formula	space group	case	theory	remark	result	experiment
interface of AgNbO3 with KxNa1−xSbO3 (x = 0.5) (substrate: K0.5Na0.5SbO3(001))	-	-	a dielectric-dependent hybrid + SOC	-	valence band lineup (AgNbO3 measured from K0.5Na0.5SbO3) 1.461 eV; calculated band gap E_g of AgNbO3 2.161 eV; calculated band gap E_g of K0.5Na0.5SbO3 2.577 eV	-
orthorhombic SnFeLaO5	P212121	-	r²SCAN+U+rVV10	-	maximum on-site magnetic moment 3.78 Bohr magnetons; μ_0M 0.00 T; energetic preference for ferromagnetism over the lowest-lying alternative ordering -7 meV per magnetic atom	-
orthorhombic Co5Sr2B4	Fmmm	-	r2SCAN	-	strontium 4d density of states at the Fermi energy per eV per strontium atom 0.19; cobalt 3d density of states at the Fermi energy per eV per cobalt atom 0.61; boron 2p density of states at the Fermi energy per eV per boron atom 0.28	-
orthorhombic CuRuMoW	Pmm2	-	HSE06	-	lowest q = 0 optical phonon frequency ν_opt (minus sign if imaginary) 89.53 1/cm	-
Pmc21 ScAlN2(010) [wurtzite (10-10)] on Pm-3m BaZrO3(110)	-	-	r²SCAN+rVV10	-	work of separation per unit area 1.55 J/m2; smallest cross-interface atomic separation 2.12 Å; interface dipole (ID) -0.330 eV	-
(010)-oriented ε-Bi2O3 surface	-	O-terminated, with Bi beneath, from the bulk band edges	r2SCAN	-	CBM depth below vacuum 4.02 eV	-
zinc indium tin oxide glass (Zn0.43In0.33Sn0.24O1.405)	-	-	r²SCAN+rVV10	a learned potential made the glass	Cahill-Watson-Pohl minimum thermal conductivity at T = 300 K 0.91 W/m-K; Cahill–Pohl κ_min in the high-temperature limit 1.0 W/m-K; longitudinal acoustic velocity 4.97 km s⁻¹; transverse sound velocity 2.48 km s⁻¹	-
Sr7Ge2Te3	C2/m	-	r²SCAN+rVV10	-	mass per unit volume 4.16 g/cm^3; energy above the convex hull of competing phases 119 meV/atom; atomization energy per atom 3.67 eV atom⁻¹	-
cubic AlNiFe2	F-43m	-	PET-OMat-S (machine-learned potential)	-	ν (Hill average) 0.284; polycrystalline P-wave velocity 6.314 km s⁻¹; transverse sound velocity v_t of the polycrystalline aggregate 3.468 km s⁻¹; Θ_D (elastic) 507.2 K	-
monoclinic C12H10N4O2	P21/c	-	r²SCAN+rVV10	-	compression modulus 17 GPa	-
3R delafossite CuYO2	-	interstitial O	r²SCAN with HSE06 band edges	further charges may be stable	ZPL (h⁺ capture at q = -1) 1.96 eV; reorganization energy for hole capture by the q = -1 defect 0.46 eV; PL band maximum ħω_max for radiative capture of a VBM hole in charge state -1 1.51 eV; photoluminescence linewidth at 300 K for recombination of a valence-band hole with the defect in charge state -1 0.40 eV	-
rhombohedral Dy15AsO24	R3	-	r2SCAN	4f moments left out	net magnetic moment μ 0.00 μ_B/atom	-
(110)-oriented tetragonal Zn4Ni surface	I4/m	Zn-terminated, with Zn and Ni beneath	r2SCAN	-	work function 3.76 eV	-
orthorhombic Mg2GeO4	Imma	at p = 8 GPa	PBEsol	-	lowest q = 0 optical phonon frequency ν_opt (minus sign if imaginary) 154.9 1/cm; mean clamped-ion dielectric constant 3.404; polarization-averaged long-wavelength refractive index 1.845	Mg2GeO4 (Fd-3m) at ambient pressure: refractive index 1.769 (powder, at 589 nm, grain immersion in white light)
trigonal FrSbP2O8	P-3	-	r²SCAN shifted to the HSE06 gap	-	n(0) 1.63; ε_∞ 2.66; RI at 589 nm 1.65; Δn (long-wavelength limit) 0.042; birefringence at a wavelength of 589 nm 0.047; Abbe number 55	-
SnN2	Pa-3	-	r2SCAN	-	mean atomic volume 11.0 Å³/atom	-
tetragonal scheelite NbLuO4	-	-	r2SCAN	-	electron mass m* in the basal (ab) plane 2.3 m_0; m_e*[001] 10 m_0	-
Ba2Pt3Ga	Pmm2	-	r2SCAN	-	bare conduction-electron plasma energy E_p 3.23 eV; minimum Drude plasma frequency over polarization directions 2.56 eV; first (lowest) plasmon energy 6.83 eV; solar absorptivity of the opaque material 54 %; visible transmittance T_vis at a film thickness of 10 nm 35 %; hyperbolic bandwidth 0.00 eV	-
cubic ordered MgSe0.75S0.25	Pm-3m	at a temperature of 300 K	r2SCAN	-	lattice thermal conductivity 8.3 W/m-K; κ_lat without phonon-isotope scattering 8.4 W/m-K; lattice thermal conductivity including grain-boundary scattering (100 nm grains) 3.1 W/m-K; phononic thermal diffusivity 4.2 mm²/s; heat capacity at constant volume (C_v) 1.96 MJ/(m³ K); heat-capacity-weighted anharmonic linewidth-to-frequency ratio in percent 6.3	-
tetragonal Co3FeLa2Si4	P-4m2	-	r2SCAN	-	mean Bader effective charge Q_B of La 1.52 e; mean Bader effective charge Q_B of Fe -0.17 e; mean Bader effective charge Q_B of Co -0.48 e; mean Bader effective charge Q_B of Si -0.35 e	-
tetragonal ordered Mg0.5Zn0.5Se	P-4m2	at p = 4 GPa	HSE06	-	calculated bandgap 3.16 eV	-
Ca2MgAg3Al4	P-4m2	-	r2SCAN	-	V_zz at the Ca nucleus 1.68 ×10²¹ V/m²; asymmetry parameter of the electric field gradient at Ca 0.24; Ca quadrupolar coupling magnitude 1.65 MHz; highest ν_NQR(Ca) 0.352 MHz; V_zz at the Mg nucleus -0.69 ×10²¹ V/m²; asymmetry parameter of the electric field gradient at Mg 0.00	-
MgIn2	Cmcm	-	r2SCAN	-	spectral reflectance R(λ) at 450 nm 90 %; spectral reflectance R(λ) at 550 nm 90 %; spectral reflectance R(λ) at 633 nm 90 %; spectral reflectance R(λ) at 650 nm 90 %	-
tetragonal GaZn2CuTe4	I-42m	conduction electrons	HSE06 + SOC	-	highest power factor normalised by the relaxation time at 300 K 5.9 ×10¹⁰ W/(m K² s); highest power factor normalised by the relaxation time at 600 K 21 ×10¹⁰ W/(m K² s); highest power factor normalised by the relaxation time at 900 K 38 ×10¹⁰ W/(m K² s)	-